Simulation summary

formula  space group  system  method  remark  result  expt.
Hf3TiC4  R-3m  -  r²SCAN  -  imaginary part of the interband dielectric function averaged over 800–2500 nm 24.9; mean absorption cross section per unit volume of a small sphere in water at wavelengths from 700 to 1350 nm 6.6 μm² per μm³; mean absorption cross section per unit volume of a small sphere in water at wavelengths from 400 to 700 nm 15.0 μm² per μm³  -
Mg2Cd5S5Se2  Cm  neutral Mg vacancy defect (Vac_Mg) (next to 3 S and 1 Se), calculated in a cell of 28 atoms  WC  doubtful: the moment doesn't fit the electron count, so bands are partly filled on this k-mesh  total spin magnetic moment of the cell 0.806 Bohr magnetons; largest atomic spin magnetic moment 0.449 Bohr magnetons  -
La3Fe2CrO9  I2_12_12_1  -  r²SCAN+U  -  magnetization M 0.00 μ_B/atom  -
ferroelectric orthorhombic zirconia  -  N on the O site (N_O), Wyckoff position 4a (0.13, 0.43, 0.36)  HSE  further charges may be stable  emission FWHM at 300 K for electron capture in charge state 0 0.68 eV  -
Hf3CrAl2C2  P3m1  -  BEEF-vdW  -  volume 15.3 A^3/atom  -
WNi2  P6/mmm  -  DFT-LDA  -  density of electronic states g(E) within roughly 0.2 eV on either side of the Fermi level 0.764 states/eV per atom; average band velocity magnitude at EF 4.365 10⁵ m/s  -
In4Ga5Sn  P4/nmm  -  r²SCAN  -  intraband plasma frequency 5.66 eV; r.m.s. Fermi speed 8.29 ×10⁵ m/s; product of electrical resistivity ρ and carrier mean free path λ 13.9 ×10⁻¹⁶ Ω m²; ωp,min 5.58 eV; largest principal value of ωp 5.82 eV; ρ × λ (best axis) 13.3 ×10⁻¹⁶ Ω m²  -
La2Zn3GaGe4  P-4m2  -  r²SCAN  -  Ga 4s orbital occupancy per atom 1.2; band center ε_4s − EF of occupied Ga states -6.79 eV; Ga 4p orbital occupancy per atom 2.0; band center ε_4p − EF of occupied Ga states -4.74 eV; Ge 4s orbital occupancy per atom 1.5; band center ε_4s − EF of occupied Ge states -8.97 eV  -
NaPtRhO4  Pnma  -  r²SCAN  -  ρ 8.51 g/cc; cohesive energy Ec 4.42 eV atom⁻¹  -
Er6MnBi2  P-62m  -  r²SCAN+rVV10  metallic, and in good metals electrons carry most of the heat  B/G ratio 1.69; longitudinal elastic wave velocity (vl) 3.30 km/s; transverse speed of sound 1.90 km/s; average sound velocity 2.11 km/s; Debye temperature θD 209 K; κL,min 0.44 W/(m K)  -
RbIn4  I4/mmm  -  r²SCAN  -  rigidity modulus 14.8 GPa; Young's modulus 38.2 GPa; Poisson ratio 0.29; ρ 5.84 g/cc; bulk modulus of elasticity 30.4 GPa; elastic anisotropy index Aᵁ 0.11  -
CoSb2-type iridium pernitride  -  -  HSE06 + spin-orbit coupling  -  intrinsic σ/τ along the most conductive axis at 600 K 0.00043 ×10¹⁸ per Ω m s; intrinsic σ/τ along the most conductive axis at 900 K 0.033 ×10¹⁸ per Ω m s; second-largest principal value of intrinsic σ/τ at 600 K 0.00027 ×10¹⁸ per Ω m s; second-largest principal value of intrinsic σ/τ at 900 K 0.019 ×10¹⁸ per Ω m s; relaxation-time-normalized conductivity at 600 K (undoped, third-highest principal value) 0.00027 ×10¹⁸ per Ω m s; relaxation-time-normalized conductivity at 900 K (undoped, third-highest principal value) 0.018 ×10¹⁸ per Ω m s  -
Sc3Ni3Al  Cmcm  -  r²SCAN  -  Sc 3d projected DOS at the Fermi level (states/eV per Sc atom) 0.58; Ni 3d projected DOS at the Fermi level (states/eV per Ni atom) 0.35; Al 3p projected DOS at the Fermi level (states/eV per Al atom) 0.49  -
InP (indium phosphide)  -  +1% (110) biaxial strain  CHGNet 0.3.0 (machine-learned potential)  -  volume 26.6 A^3/atom  unstrained InP (F-43m): volume 25.27 Å³/atom (diffraction)
BaCa2LaRh  P4/mmm  -  r²SCAN  -  interstitial electron count per f.u. 0.29  -
AgPbAsO4  P-1  -  HSE  -  calculated energy gap 3.42 eV  -
Rb3IrO4  I4/mmm  -  r²SCAN shifted to the HSE06 gap  -  n(0) 1.98; ε∞ 3.94; index of refraction n for 589 nm light 2.10; optical anisotropy Δn in the long-wavelength limit 0.448; 589 nm birefringence 0.588; direct-transition absorption onset at α = 1 × 10⁴ cm⁻¹ 1.94 eV  -
AgNpTiS4  Imma  -  r²SCAN  -  magnetization M 0.57 μ_B/atom  -
CaBe2N2  I4/mcm  temperature: 600 K  r²SCAN  -  κL,a 10 W/(m K); lattice thermal conductivity κl in the b direction 10 W/(m K); lattice thermal conductivity along the c axis 3.6 W/(m K)  -
HfTaNb7  Cm  -  DFT-LDA  -  density of electronic states g(E) within roughly 0.4 eV on either side of the Fermi level 1.421 states/eV per atom  -
HfSnO3  R3m  -  HSE  -  static dielectric constant ε0 21.0  -
SrAu2Ga2  P4/nmm  -  r²SCAN  -  resistivity temperature coefficient α at 300 K 0.34 % per K; specific electrical resistance at 77 K 6.3 μΩ-cm; lowest 8 nm nanowire resistivity among the three axes at 300 K 35 μΩ-cm; current-weighted carrier mean free path ℓ (300 K) 5.2 nm; Drude relaxation time at 300 K 6.2 fs; electronic thermal conductivity κe at 300 K estimated using the Wiedemann-Franz law 25 W/(m K)  -
Zr3Ni4Bi2Sb2  I-42m  -  r²SCAN  -  mean on-site interatomic force constant (IFC) for Zr 184 N/m; mean on-site interatomic force constant (IFC) for Ni 135 N/m; mean on-site interatomic force constant (IFC) for Bi 153 N/m; mean on-site interatomic force constant (IFC) for Sb 169 N/m  -
ScCl3 (scandium chloride)  P2_1/c  at 8 gigapascals  GW (G0W0@r²SCAN)  -  calculated energy gap 4.84 eV  -
C5H22B11NSn  P-1  -  r²SCAN+rVV10  -  distance to the convex hull 126 meV per atom; cohesive energy Ec 4.33 eV atom⁻¹; ρ 1.58 g/cc; E_form (SOC) -0.138 eV atom⁻¹  -
MgAuO2  Cmmm  -  r²SCAN  -  mean Bader charge on magnesium atoms 1.76 e; mean Bader charge on gold atoms 0.74 e; mean Bader charge on oxygen atoms -1.25 e  -
BaVS2H  P4/mmm  -  PBEsol+DMFT  -  largest paramagnetic-state d-shell local moment at long times 1.920 Bohr magnetons; maximum instantaneous local moment of a d shell 2.408 Bohr magnetons; m*/m_band 3.710  -
CeNbO4Cl  C2/m  -  r²SCAN shifted to the HSE06 gap  -  direct-transition absorption onset at α = 1 × 10⁴ cm⁻¹ 2.90 eV; calculated absorption threshold measured from the band-gap energy 0.17 eV; direct-transition absorption onset at α = 10 × 10⁴ cm⁻¹ 3.11 eV; coefficient of direct absorption for 589 nm light 0.00 per μm; maximum theoretical PV efficiency for a 0.5-micrometer-thick absorber (direct absorption only) 5.9 %  -
VWP2  P-3m1  -  r²SCAN  -  unscreened Drude ħω_p 4.18 eV; lowest bare plasma energy over all polarisations 3.85 eV; lowest-energy plasmon 22.78 eV; αs (opaque sample) 44 %; visible light transmittance of a 10 nm film 21 %; spectral width of the hyperbolic regime 0.00 eV  -
LaAsP4  P2_1/m  n-type carriers  HSE06 + spin-orbit coupling  -  maximum power factor divided by relaxation time at 300 K 3.0 ×10¹⁰ W/(m K² s); maximum power factor divided by relaxation time at 600 K 10 ×10¹⁰ W/(m K² s); maximum power factor divided by relaxation time at 900 K 20 ×10¹⁰ W/(m K² s)  -
SrAg2SiSe2S2  C2  -  r²SCAN  -  mean Bader charge on silver atoms 0.35 e; mean Bader charge on strontium atoms 1.59 e; mean Bader charge on silicon atoms 2.48 e; mean Bader charge on selenium atoms -1.10 e; mean Bader charge on sulfur atoms -1.28 e  -
Cu3O2  R-3m  -  r²SCAN  -  bulk elastic modulus 56 GPa  -